α-Al<sub>2</sub>O<sub>3</sub> (R-3c, No. 167), interstitial phosphorus | r2SCAN with HSE06 band edges | (+/3+) thermodynamic transition level above the valence band edge: 4.32 eV | (+/3+) thermodynamic transition level below the conduction band edge: 3.77 eV
TiNiRuRh (Pmmm, No. 47) | DFT (r2SCAN) | EFG tensor eigenvalue V<sub>zz</sub> for Ti: 0.74 ×10²¹ V/m² | titanium electric field gradient (EFG) asymmetry parameter: 0.72 | magnitude of C<sub>Q</sub>(Ti): 4.41 MHz | highest Ti NQR frequency: 0.893 MHz | EFG tensor eigenvalue V<sub>zz</sub> for Ni: -0.27 ×10²¹ V/m² | nickel electric field gradient (EFG) asymmetry parameter: 0.44
RbIBr2 (R-3m) | AM05 | lowest zone-centre optic mode frequency (negative when imaginary): 26.18 cm-1
Hf2NbCo (P4/mmm) | DFT (r2SCAN) | resistivity–mean free path product along the worst axis: 24.5 ×10⁻¹⁶ Ω m² | spin polarization of the current: -13 %
Y<sub>2</sub>As<sub>4</sub>O<sub>9</sub> (P-1, No. 2) | DFT (r2SCAN) | number of electrons in occupied 2p states per O atom: 4.9 | band center ε_2p − E<sub>VBM</sub> of occupied O states: -3.14 eV
ScNi2Ge3 (I4/mmm) | DFT (r2SCAN) | ρ<sub>calc</sub>: 6.26 g/cc | decomposition energy (negative if stable): 191 meV/atom | cohesive energy: 4.50 eV atom⁻¹ | DOS(E<sub>F</sub>): 0.67 per eV per atom
Sr<sub>5</sub>Si<sub>2</sub>N<sub>6</sub> (C2/c, No. 15), valence-band holes | r2SCAN+SOC | thermoelectric power (TEP) at 900 K with doping of 1e+18 per cubic centimetre: 710 μV K⁻¹ | thermoelectric power (TEP) at 900 K with doping of 1e+19 per cubic centimetre: 512 μV K⁻¹ | thermoelectric power (TEP) at 900 K with doping of 1e+20 per cubic centimetre: 315 μV K⁻¹ | thermoelectric power (TEP) at 900 K with doping of 1e+21 per cubic centimetre: 132 μV K⁻¹
huntite-type CeSc<sub>3</sub>(BO<sub>3</sub>)<sub>4</sub>, (10-11) face, O-terminated, with O and B beneath, from the bulk band edges | r2SCAN+U | surface electron affinity χ: 3.06 eV
orthorhombic SnS (Pnma, No. 62) | revPBE | electronic part of the relative permittivity (ε<sub>el</sub>): 10.7 [lab value: electronic permittivity = 14 (single crystal, along c, 300 K, oscillator fit to polarised far-infrared reflectivity)]
Ag<sub>3</sub>PS<sub>4</sub> (Pmn2<sub>1</sub>, No. 31), electron transport | HSE06+SOC | thermoelectric power (TEP) at 600 K with doping of 1e+18 per cubic centimetre: -408 μV K⁻¹ | thermoelectric power (TEP) at 600 K with doping of 1e+19 per cubic centimetre: -218 μV K⁻¹ | thermoelectric power (TEP) at 600 K with doping of 1e+20 per cubic centimetre: -75 μV K⁻¹
Mg<sub>4</sub>TiPt<sub>5</sub> (P4/mmm, No. 123) | DFT (r2SCAN) | R(450 nm): 54 % | R(550 nm): 61 % | R(633 nm): 65 % | R(650 nm): 66 %
PtCu (Pm-3m, No. 221) | HISS | average DOS within approximately ±0.2 eV of the Fermi level: 0.462 states/eV per atom | average band velocity magnitude at E<sub>F</sub>: 6.410 10⁵ m/s
SrAu<sub>11</sub>Ga (C2/m, No. 12) | DFT (r2SCAN) | real part of the dielectric function at 633 nm: -13 | imaginary part of the dielectric constant at a wavelength of 633 nm: 12
HgBe<sub>4</sub>S<sub>5</sub> (I-4m2, No. 119) | PET-MAD-S 1.6+D3(BJ) (machine-learned potential) | lowest zone-centre optic mode frequency (negative when imaginary): 22.10 cm-1
Co<sub>2</sub>NiRh (Pmma, No. 51) | DFT (r2SCAN) | net magnetization: 1.40 μ_B/atom
Ni2Zn11 (I-43m) | DFT (r2SCAN) | ε″ (interband, 0.5 eV): 38 | ε″ (interband, 0.75 eV): 29 | ε″ (interband, 1 eV): 35 | ε″ (interband, 1.25 eV): 43 | ε″ (interband, 1.5 eV): 59 | ε″ (interband, 2 eV): 41